Simulation summary

In experiments on KF (Fm-3m), the shear modulus is 16.41 GPa (rock salt, 300 K, Hill average of single-crystal constants, ultrasonic pulse), the Young's modulus is 41 GPa, the Poisson's ratio is 0.28, the C11 is 65.6 GPa (single crystal, 300 K) and the C12 is 15 GPa (cubic, single crystal, 298 K). At the r2SCAN+rVV10 level, rock-salt KF shows an isotropic modulus of rigidity of 18.7 GPa, an aggregate Young's modulus of 48.1 GPa, a Poisson's ratio of a randomly oriented polycrystal of 0.288, a second-order elastic constant C11 of 85.6 GPa, a second-order elastic constant C12 of 14.1 GPa and a second-order elastic constant C13 of 14.1 GPa. As measured, La2Zr2O7 (Fd-3m) has a shear modulus of 94.2 GPa (pyrochlore, ceramic, 298 K, fully dense value, ultrasonic pulse-echo), a Young's modulus of 236.2 GPa (polycrystal, 95.5% dense, pulse-echo) and a Poisson's ratio of 0.268 (pyrochlore, 298 K, ultrasonic pulse-echo). At the vdW-DF-cx level, pyrochlore La₂Zr₂O₇ shows an isotropic modulus of rigidity of 86.8 GPa, an aggregate Young's modulus of 222 GPa, a Poisson's ratio of a randomly oriented polycrystal of 0.279, a second-order elastic constant C11 of 275 GPa, a second-order elastic constant C12 of 114 GPa and a second-order elastic constant C13 of 114 GPa. According to vdW-DF-cx, CsCl-type NH₄Cl (No. 215) has an isotropic modulus of rigidity of 15.2 GPa, an aggregate Young's modulus of 38.0 GPa, a Poisson's ratio of a randomly oriented polycrystal of 0.253, a second-order elastic constant C11 of 46.4 GPa, a second-order elastic constant C12 of 15.3 GPa and a second-order elastic constant C13 of 15.3 GPa. Experiment gives BeO (P63mc) a shear modulus of 162 GPa, a Young's modulus of 345 GPa (sintered ceramic), a Poisson's ratio of 0.26 (ceramic), a C11 of 460 GPa (from X-ray data), a C12 of 127 GPa (bromellite) and a C13 of 88.48 GPa (hexagonal, single crystal, 298 K). At the vdW-DF3-opt2 level, alpha-BeO shows an isotropic modulus of rigidity of 158 GPa, an aggregate Young's modulus of 382 GPa, a Poisson's ratio of a randomly oriented polycrystal of 0.206, a second-order elastic constant C11 of 442 GPa, a second-order elastic constant C12 of 121 GPa and a second-order elastic constant C13 of 84.6 GPa. According to DFT-PBEsol, chalcopyrite ZnGeP₂ has an isotropic modulus of rigidity of 51.3 GPa, an aggregate Young's modulus of 128 GPa, a Poisson's ratio of a randomly oriented polycrystal of 0.245, a second-order elastic constant C11 of 130 GPa, a second-order elastic constant C12 of 59.0 GPa and a second-order elastic constant C13 of 60.2 GPa. According to AM05, delta′-LiAl₃ has an isotropic modulus of rigidity of 47.4 GPa, an aggregate Young's modulus of 116 GPa, a Poisson's ratio of a randomly oriented polycrystal of 0.223, a second-order elastic constant C11 of 139 GPa, a second-order elastic constant C12 of 35.1 GPa and a second-order elastic constant C13 of 35.1 GPa. At the DFT (LDA) level, EuMnO₃ (No. 62) shows an isotropic modulus of rigidity of 85.3 GPa, an aggregate Young's modulus of 222 GPa, a Poisson's ratio of a randomly oriented polycrystal of 0.302, a second-order elastic constant C11 of 272 GPa, a second-order elastic constant C12 of 108 GPa and a second-order elastic constant C13 of 145 GPa. Experimentally, CaSnO3 (Pnma) has a shear modulus of 89.3 GPa (powder, ultrasonic interferometry). According to DFT-r2SCAN, CaSnO3 (Pnma) has an isotropic modulus of rigidity of 89.0 GPa, an aggregate Young's modulus of 227 GPa, a Poisson's ratio of a randomly oriented polycrystal of 0.273, a second-order elastic constant C11 of 303 GPa, a second-order elastic constant C12 of 102 GPa and a second-order elastic constant C13 of 121 GPa. According to DFT-HSE06, hexagonal La₂O₃ has an isotropic modulus of rigidity of 41.7 GPa, an aggregate Young's modulus of 112 GPa, a Poisson's ratio of a randomly oriented polycrystal of 0.347, a second-order elastic constant C11 of 215 GPa, a second-order elastic constant C12 of 127 GPa and a second-order elastic constant C13 of 83.4 GPa. In experiments on Cr2O3 (R-3c), the shear modulus is 123.2 GPa (α-Al2O3 type (trigonal), single crystal, 293 K, Hill average, ultrasonic pulse), the Young's modulus is 314 GPa (experimental value quoted through Pina et al.), the Poisson's ratio is 0.276 (α-Al2O3 type (trigonal), single crystal, 293 K, Hill average, ultrasonic pulse), the C11 is 374 GPa (eskolaite, 298 K), the C12 is 148 GPa (eskolaite, 298 K) and the C13 is 175 GPa (single crystal). According to DFT-HSE06, eskolaite (Cr₂O₃) has an isotropic modulus of rigidity of 126 GPa, an aggregate Young's modulus of 323 GPa, a Poisson's ratio of a randomly oriented polycrystal of 0.275, a second-order elastic constant C11 of 385 GPa, a second-order elastic constant C12 of 156 GPa and a second-order elastic constant C13 of 175 GPa. As measured, CaF2 (Fm-3m) has a shear modulus of 41.8 GPa (fluorite, isotropic polycrystalline average), a Young's modulus of 110 GPa, a Poisson's ratio of 0.29 (cubic, polycrystal, 293 K), a C11 of 164.2 GPa (single crystal, 298 K) and a C12 of 44.96 GPa (single crystal, 273.1 K). According to DFT-PBEsol, CaF2 (Fm-3m) has an isotropic modulus of rigidity of 41.9 GPa, an aggregate Young's modulus of 108 GPa, a Poisson's ratio of a randomly oriented polycrystal of 0.292, a second-order elastic constant C11 of 166 GPa, a second-order elastic constant C12 of 46.7 GPa and a second-order elastic constant C13 of 46.7 GPa. Measurements on ScAl3 (Pm-3m) find a shear modulus of 68.4 GPa (polycrystal, ultrasonic pulse echo), a Young's modulus of 166 GPa (295 K) and a Poisson's ratio of 0.201. At the optB86b-vdW level, L12 ScAl₃ (No. 221) shows an isotropic modulus of rigidity of 71.2 GPa, an aggregate Young's modulus of 168 GPa, a Poisson's ratio of a randomly oriented polycrystal of 0.183, a second-order elastic constant C11 of 184 GPa, a second-order elastic constant C12 of 40.8 GPa and a second-order elastic constant C13 of 40.8 GPa.